With r²SCAN, we obtain for HgLi2SBr2 [Cmc21] an electronic part of the relative permittivity (ε_el) of 3.57.

Calculations on a two-dimensional structure of SnPbO2 [P4mm] (4 layers thick) with rev-vdW-DF2 yield an energy of cleavage of 0.74 J/m².

With HSE, we obtain for Si6B2As4O21 [P3] a theoretical E_g (direct) of 6.14 eV.

Calculations on CdCl2 [R-3m] with PET-MAD-S 1.6+D3(BJ) (machine-learned potential) yield a volume per atom of 24.7 Å^3/atom. Experimentally, it has a volume of 24.94 Å³/atom (diffraction).

Calculations on BaOs2As2 [I4/mmm] with GGA-PBE yield a theoretical bandgap energy of 0.00 eV.

With GGA-PBEsol, we obtain for bromellite (BeO) a minimum optical phonon frequency ω_min at the Γ point (imaginary modes negative) of 326.2 cm⁻¹, a κ_l,avg (300 K) of 364.6 W/m·K, a lattice thermal conductivity perpendicular to the c axis at 300 K of 364.4 W/m·K, a lattice thermal conductivity in the c direction at 300 K of 365.0 W/m·K and a lattice thermal conductivity (κ_xx + κ_yy + κ_zz)/3 at 300 K with one isotope per element of 372.2 W/m·K. When BeO (P63mc) is measured, the thermal conductivity is 2.1 W/(cm K) (ceramic, 98% BeO), the thermal conductivity is 370 W/(m K) (bromellite, in the basal plane) and the thermal conductivity is 260 W/(m K) (wurtzite).

With PET-MAD-S 1.6+D3(BJ) (machine-learned potential), we obtain for CuAu-ordered GaInP2 [P-4m2] a volume per atom of 22.5 Å^3/atom.

Calculations on NaCl-type SrSe with PBEsol0 yield a theoretical minimum vertical band gap of 4.459 eV. Measurements on it find a smallest direct gap of 4.47 eV (single crystal, optical spectra).

With r²SCAN, we obtain for BaCo2Al9 [P6/mmm] an electrical resistivity due to phonon scattering at 300 K in the direction of highest conductivity, calculated with r²SCAN of 8.91 μΩ-cm.

Calculations on ScBaSb [I4/mmm] (face: (0 0 1)) with r²SCAN+rVV10, with faces that a learned potential relaxed and DFT didn't yield a formation energy of a 5 nm nanoparticle from MLIP-relaxed slabs (no DFT relaxation) of -0.821 eV atom⁻¹.

With r²SCAN, we obtain for IrCoBa3O6 [C2/c] a magnetization M of 0.36 Bohr magnetons per atom.

Calculations on Pd2Rb3CsC4 [Cm] with GGA-PBE (remark: doubtful) yield an average electron effective mass of 0.45 m_e.

Calculations on Bi2Li3O2F5 [Cmc21] with DD-r²SCANH with spin-orbit coupling yield a theoretical bandgap energy of 5.79 eV.

With r²SCANh, we obtain for SnHf2O6 [P21/c] a formation energy per atom of -3.14 eV atom⁻¹.

With r²SCAN+rVV10, we obtain for Al2CuKSe4 [Ama2] a formation energy per atom of -0.98 eV atom⁻¹.

With GGA-PBE, we obtain for PbSr3S4 [Pm-3m] a theoretical E_g (direct) of 1.52 eV.

Calculations on ZnCu2Li [Fm-3m] with r²SCAN yield an electronic density of states near the Fermi level (within about 0.2 eV) of 0.275 states/eV per atom and a mean Fermi speed of 11.54 10⁵ m/s.

Calculations on the (0 1 0) face of NbTaAsP [Imm2] (slab thickness = 5.1 Å) with PET-OMat-S (machine-learned potential) yield a surface formation energy of 2.38 J/m².

Calculations on BeNaRbI4 [Pnma] with r²SCAN yield a theoretical bandgap energy of 4.61 eV.

With r²SCAN+rVV10, we obtain for Cu2La4O4Se3 [R-3m] a ρ of 6.51 g/cm³, a formation energy with respect to competing phases of 42 meV per atom and a cohesive energy (E_coh) of 6.10 eV atom⁻¹.

With r²SCAN, for the best-conducting or the mean polarisation, we obtain for Ni12Sc2P7 [P-6] (remark: above a zero of ε1 at 1.48 eV that is too damped to count) a lowest plasmon resonance energy (max-conductivity or avg. polarization) of 20.56 eV.

Calculations on RbZnAs [P4/nmm] with r²SCAN+rVV10 yield a volume per atom of 25.5 Å^3/atom.

Calculations on CuScO2 with Mg impurities at 10^19.97 cm⁻³, obtained under growth conditions of T = 1100 °C, anion share 0.8 and Cu share 1 with VASP (PBEsol with hybrid band edges) yield a log₁₀(p/cm⁻³) of 16.89, a log₁₀ of the charge carried by compensating defects in e per cm³ of 19.99, a log10 of the solid solubility limit in atoms/cm³ of 20.81 and a dopant chemical potential relative to saturation of -0.398 eV.

Calculations on WP [P-6m2] with LDA yield an electronic density of states near the Fermi level (within about 0.2 eV) of 0.369 states/eV per atom and a mean Fermi speed of 6.996 10⁵ m/s.

With PBEsol with the coupling to phonons, we obtain for Al2BaGe2 [I4/mmm] an electronic specific heat coefficient γ of 3.05 mJ/(mol K²).

Calculations on ZnGeN2 [R3m] (on the lattice of ZnSiN2) with r²SCAN+rVV10 (remark: doubtful: the gap is so narrow that the bands may be crossed or inverted) yield a theoretical minimum vertical band gap of 0.022 eV. Experimentally, ZnGeN2 (Pna21) has a band gap of 3.4 eV (vapor-liquid-solid grown, photoluminescence).

With Boltzmann equation in r²SCAN+rVV10, we obtain for Bi2SrS4 [Pnma] (temperature: 300) an isotropic average of the lattice thermal conductivity tensor at 300 K (Boltzmann transport, r2SCAN meta-GGA) of 0.91 W/m·K, a lowest principal lattice thermal conductivity at 300 K from the phonon Boltzmann equation with r2SCAN force constants of 0.63 W/m·K, a highest-to-lowest directional ratio of lattice thermal conductivity κ_l at 300 K obtained by solving the BTE with r2SCAN force constants of 2.23, a mode-averaged phonon linewidth normalized by frequency at 300 K in r2SCAN with van der Waals corrections of 6.3 % and a wave-like tunneling fraction of the lattice thermal conductivity at 300 K from r2SCAN with van der Waals corrections of 35 %.

Calculations on the (0 1 0) face of ZrSc2CaO6 [P21/c] (slab thickness = 5.1 Å) with GGA-PBEsol yield a theoretical minimum vertical band gap of 3.444 eV.

With r²SCAN, we obtain for GaVTiC [P-3m1] a shear modulus of elasticity of 129 GPa and an elastic modulus (E) of 309 GPa.

With r²SCAN+rVV10, we obtain for MoUO6 [P-1] a ρ of 6.20 g/cm³.

With r²SCAN, we obtain for alpha-TiNBr [Pmmn] a closest approach in energy of the next band to the lowest conduction band in the vicinity of the CBM of 1.27 eV, a minimum splitting between the top two valence bands near the VBM of 0.15 eV, an energy separation between the CBM and the opposite-spin conduction band edge of 0.00 eV, an energy separation between the VBM and the opposite-spin valence band edge of 0.00 eV and a ⟨m_h*⟩ parallel to the layers (r²SCAN) of 0.25 m_e.

Calculations on Ni4La3CaO12 [Im-3] (double counting: following, kelvin: 600) with PBEsol+DMFT at 600 K, paramagnetic yield a PM-state E_gap (DMFT) of 0.0 eV, a DMFT mass enhancement 1/Z of 2.0, a DMFT Sommerfeld coefficient C_el/T per formula unit of 31.1 mJ/(mol K²), a largest screened local moment along one axis from paramagnetic DMFT of 0.4 μB and a maximum DMFT instantaneous local moment √⟨m_z²⟩ of 1.28 μB.